Simulation summary

crystal & symmetry & case & functional & remark & result & expt. \\
\hline
Sr-Mg-Ga compound Sr$_{3}$Mg$_{3}$Ga$_{8}$ & Immm & - & r2SCAN meta-GGA & - & shear modulus 37.4 GPa; Young's modulus 89.8 GPa; Poisson ratio 0.20; density 4.80 g/cm³; hydrostatic bulk modulus 49.7 GPa; universal anisotropy index 0.35 & - \\
GaPTeS$_{3}$ & P1 & - & HSE06 hybrid DFT & - & calculated least direct gap 2.54 eV; calculated band gap with spin-orbit coupling 2.18 eV; calculated least direct gap with spin-orbit coupling 2.53 eV & - \\
Ag-Zn-Ga compound AgZn$_{4}$Ga$_{5}$ & C2/m & - & r2SCAN meta-GGA & - & states at the Fermi level per eV per atom of its element (Ag 4d) 0.048; states at the Fermi level per eV per atom of its element (Zn 3d) 0.011; states at the Fermi level per eV per atom of its element (Ga 4s) 0.093; states at the Fermi level per eV per atom of its element (Ga 4p) 0.35 & - \\
beta-elemental tin & - & - & GFN1-xTB (tight binding) & without LO-TO splitting & highest zone-center phonon 208 cm⁻¹ & highest zone-centre phonon 125.1 cm⁻¹ (beta-Sn, body-centred tetragonal, 300 K, Raman scattering) \\
La$_{4}$Cu$_{4}$O$_{4}$Se$_{3}$S & P4mm & - & r2SCAN meta-GGA & - & mean on site force constant (La) 182 N/m; mean on site force constant (Cu) 37 N/m; mean on site force constant (O) 141 N/m; mean on site force constant (Se) 97 N/m; mean on site force constant (S) 98 N/m & - \\
AgPdRhO$_{4}$ (silver palladium rhodium oxide) & Imma & 300 K & r2SCAN meta-GGA & - & median free path (heat carriers) 13 nm; median speed (heat carriers) 2.2 km/s; median lifetime (heat carriers) 6.0 ps & - \\
CuBC$_{4}$N$_{4}$ (copper(I) tetracyanoborate) & P-43m & uniaxially strained by -4.5% along [001], zero transverse strain & r2SCAN meta-GGA & - & lowest optical phonon at the zone centre (negative if imaginary) 32.43 cm⁻¹; mean electronic relative permittivity 3.229; long-wavelength refractive index (mean over directions) 1.797; birefringence (extraordinary less ordinary index) -0.035 & - \\
MnPtF$_{6}$ (manganese platinum fluoride) & R-3 & - & r²SCAN+U & - & mean Bader basin volume (Mn) 9.7 Å³; mean Bader basin volume (Pt) 12.3 Å³; mean Bader basin volume (F) 14.0 Å³ & - \\
amorphous Al2O3 & - & Fe on Al's site, mean over sites & HSE06 hybrid DFT & this method missed its lab check; a learned potential made the glass & vertical level above valence band (charge +1 to 0) 2.46 eV; vertical level below conduction band (charge +1 to 0) 2.99 eV; vertical level above valence band (charge 0 to -1) 4.85 eV; vertical level below conduction band (charge 0 to -1) 0.62 eV; vertical level above valence band (charge -1 to 0) 2.30 eV; vertical level below conduction band (charge -1 to 0) 3.16 eV & - \\
Sc-Ag-In compound ScAgIn$_{2}$ & Fm-3m & - & r2SCAN meta-GGA & - & formation energy -0.24 eV per atom & - \\
CdZnTeS & R3m & - & r2SCAN meta-GGA & - & lattice thermal conductivity along a at 300 K by the Boltzmann equation in r2SCAN 2.40 W/(m K); lattice thermal conductivity along b at 300 K by the Boltzmann equation in r2SCAN 2.40 W/(m K); lattice thermal conductivity along c at 300 K by the Boltzmann equation in r2SCAN 2.47 W/(m K); free path beyond which half of the heat is carried at 300 K by the Boltzmann equation in r2SCAN 33.5 nm; mean lattice thermal conductivity with one isotope of each element at 300 K by the Boltzmann equation in r2SCAN 2.44 W/(m K); share of the heat-carrying phonons' scattering that is by four-phonon collisions at 300 K by the Boltzmann equation in r2SCAN 23.8 % & - \\
MgB$_{2}$S$_{4}$ & I4/m & - & SevenNet-l3i5 (machine-learned potential) & - & shear modulus (Hill average) 21.66 GPa; Young's modulus (Hill average) 52.45 GPa; elastic constant C11 47.39 GPa; elastic constant C12 16.40 GPa; elastic constant C13 9.06 GPa; elastic constant C33 126.4 GPa & - \\
Hf-Rh-Ga compound Hf$_{6}$Rh$_{7}$Ga$_{16}$ & Fm-3m & - & r2SCAN meta-GGA & - & states at the Fermi level per eV per atom of its element (Hf 5d) 0.94; states at the Fermi level per eV per atom of its element (Rh 4d) 0.44; states at the Fermi level per eV per atom of its element (Ga 4s) 0.047; states at the Fermi level per eV per atom of its element (Ga 4p) 0.22 & - \\
SrHfGe$_{2}$O$_{7}$ & C2 & 600 K & r2SCAN meta-GGA & - & median free path (heat carriers) 6.3 nm; median speed (heat carriers) 2.7 km/s; median lifetime (heat carriers) 2.0 ps & - \\
HfSe$_{2}$S & P2$_{1}$/m & - & r²SCAN+rVV10 & - & density 6.86 g/cm³; energy above competing phases -6 meV/atom; cohesive energy 5.06 eV/atom & - \\
Ti6Co5Ir & Immm & +1% uniaxial strain along [010] & HSE06 hybrid DFT & - & calculated band gap 0.00 eV & - \\
Ca-Pt-Sn compound CaPtSn & P-62m & - & r2SCAN meta-GGA & - & mean Bader basin volume (Ca) 13.3 Å³; mean Bader basin volume (Pt) 29.1 Å³; mean Bader basin volume (Sn) 23.9 Å³ & - \\
Ca-Zn-Al compound Ca$_{2}$ZnAl & Fm-3m & - & r2SCAN meta-GGA & - & shear modulus 23.7 GPa; Young's modulus 59.0 GPa; Poisson ratio 0.24; density 2.84 g/cm³; hydrostatic bulk modulus 38.2 GPa; universal anisotropy index 3.3 & - \\
Au-Ga-Al compound AuGaAl & P4/nmm & - & r2SCAN meta-GGA & - & interband ε2 (0.5 eV) 47; interband ε2 (0.75 eV) 25; interband ε2 (1 eV) 18; interband ε2 (1.25 eV) 14; interband ε2 (1.5 eV) 9.9; interband ε2 (2 eV) 9.5 & - \\
YP (yttrium monophosphide) & F-43m & - & r²SCAN+rVV10 & - & density 3.23 g/cm³; cohesive energy 5.22 eV/atom & YP (Fm-3m): density 4.32 g/cm³ (X-ray), cohesive energy 1051 kJ/mol, or 5.446 eV per atom (heats of formation) \\
MoCrB$_{3}$ (molybdenum chromium boride) & Cmcm & - & r2SCAN meta-GGA & - & states at the Fermi level per eV per atom of its element (Mo 4d) 0.65; states at the Fermi level per eV per atom of its element (Cr 3d) 0.77; states at the Fermi level per eV per atom of its element (B 2p) 0.079 & - \\
SrLa$_{2}$InO (strontium lanthanum indium oxide) & P4/mmm & - & r²SCAN+rVV10 & metallic, and in good metals electrons carry most of the heat & bulk over shear modulus 1.55; longitudinal sound speed 4.33 km/s; transverse sound speed 2.55 km/s; mean sound speed 2.83 km/s; Debye temperature 283 K; minimum lattice thermal conductivity 0.59 W/(m K) & - \\
LaAsO$_{3}$ & R3m & - & r²SCAN shifted to the HSE06 gap & - & refractive index at 589 nm (across c) 1.85; refractive index at 589 nm (along c) 1.80 & - \\
Rb$_{2}$AcNpSe$_{4}$ (rubidium actinium neptunium selenide) & P2/m & - & r²SCAN+rVV10 & - & hole mass (along b) 0.31 m_e; hole mass (at 4° from the normal to the bc plane) 4.2 m_e; hole mass (at 4° from c) 15 m_e & - \\
CuNb$_{13}$O$_{33}$ (copper niobium oxide) & C2/m & oxygen self-interstitial, optimal growth conditions for forming the defect & r²SCAN with HSE06 band edges & further charges may be stable; By its imaginary polar vibration the perfect crystal would distort at 0 K, and these numbers are for the undistorted form & formation energy with Fermi level at valence band top (charge -2) 3.75 eV & - \\
SrBe$_{2}$PAs & I4mm & neutral beryllium vacancy defect, 25-atom supercell & DFT (PBEsol) & - & calculated widest gap near the Fermi level 0.479 eV; calculated gap between filled and empty levels 0.000 eV & - \\
Ba$_{2}$Sc$_{2}$(B$_{2}$O$_{5}$)(BO$_{3}$)$_{2}$ & C2/c & neutral oxygen vacancy defect, Wyckoff position 4e at (0, 0.58, 0.25), O-rich limit & r2SCAN meta-GGA & - & formation energy 5.86 eV & - \\
CuCoVO4 & Imma & - & r²SCAN+U+rVV10 & - & largest atomic moment 2.61 μB; magnetisation 0.00 T; lead of parallel spins over the best other order -1 meV per magnetic atom & - \\
Ba$_{4}$Nb$_{2}$O$_{9}$ (barium niobium oxide) & P6$_{3}$/m & chlorine replacing oxygen, on the 12i (0.11, 0.36, 0.61) site & HSE06 hybrid DFT & - & transition level above valence band (+1/0) 3.73 eV; transition level below conduction band (+1/0) 1.43 eV; transition level above valence band (0/-1) 4.16 eV; transition level below conduction band (0/-1) 1.00 eV & - \\
Rb2GaPuCl6 & P21/c & - & r²SCAN+U & - & other spins edge below the valence band top 0.51 eV; other spins edge above the conduction band bottom 1.63 eV & - \\
Cu(111) deposited on YCuS$_{2}$(001) & - & - & r²SCAN+rVV10 & this method failed a lab check: work of separation & work of separation 0.752 J/m² & - \\
sulvanite copper niobium sulfide & - & chlorine replacing sulfur & r²SCAN with HSE06 band edges & - & emission width at 300 K (hole capture at charge 0) 0.28 eV & - \\